Simulation summary

neodymium oxytelluride (Nd2O2Te) [I4/mmm, tetragonal], holes; HSE; peak thermoelectric power factor per relaxation time at 300 K 37 ×10¹⁰ W/(m K² s); peak thermoelectric power factor per relaxation time at 600 K 84 ×10¹⁰ W/(m K² s); peak thermoelectric power factor per relaxation time at 900 K 130 ×10¹⁰ W/(m K² s)
Mo3Co2Ni [P-6m2, hexagonal], on the lattice of Mo3Ru2Ni; GGA-PBEsol; lowest optical-branch frequency at the BZ center (negative for an imaginary mode) 65.14 1/cm
Mn2CoGa [Imm2], at 600 K; r²SCAN; phonon frequency at 50% of cumulative κ_lat (grain size 100 nm) 123 1/cm; phonon frequency at 90% of cumulative κ_lat (grain size 100 nm) 208 1/cm
glassy As31Te69 (at.%); r2SCAN+rVV10 (remark: a learned potential made the glass); harmonic heat capacity at 100 K 0.181 J g⁻¹ K⁻¹; harmonic heat capacity at 150 K 0.202 J g⁻¹ K⁻¹; harmonic heat capacity at 200 K 0.211 J g⁻¹ K⁻¹; harmonic heat capacity at 250 K 0.215 J g⁻¹ K⁻¹; harmonic heat capacity at 300 K 0.218 J g⁻¹ K⁻¹; harmonic heat capacity at 400 K 0.221 J g⁻¹ K⁻¹
Mg4IrPdSi2 [P-6m2]; r²SCAN; computed E_gap 0.00 eV
ScPdAl3 [Pnma, orthorhombic]; r²SCAN (remark: metallic, and in good metals electrons carry most of the heat); Pugh ratio (K/G) 2.23; longitudinal speed of sound 6.17 km s⁻¹; shear sound velocity 3.27 km s⁻¹; Debye-averaged speed of sound 3.65 km s⁻¹; θ_Debye 418 K; κph,min 1.0 W/mK
BiSbTe3 [P2/m, monoclinic], holes; r2SCAN with spin–orbit coupling (remark: The undoped crystal's own electrons and holes change the coefficient by 10 μV/K or more up to 10¹⁹ per cm³ at 300 K, up to 10²⁰ at 600 K and up to 10²⁰ at 900 K, and the second set's often at heavier doping and lower temperature too. Those values hang on the gap, and on giving electrons and holes the same relaxation time. r2SCAN usually makes a gap too narrow. HSE06 gives these bands a gap of 0.12 eV); thermoelectric power at 900 K and a carrier density of 1e+18 cm⁻³ 29 μV K⁻¹; thermoelectric power at 900 K and a carrier density of 1e+19 cm⁻³ 48 μV K⁻¹; thermoelectric power at 900 K and a carrier density of 1e+20 cm⁻³ 155 μV K⁻¹; thermoelectric power at 900 K and a carrier density of 1e+21 cm⁻³ 90 μV K⁻¹
lithium metaniobate (LiNbO3) [P4mm, tetragonal]; r²SCAN; mean atomic volume 12.5 Å³/atom; vs expt.: LiNbO3 (R3c): volume = 10.55 Å³/atom (diffraction)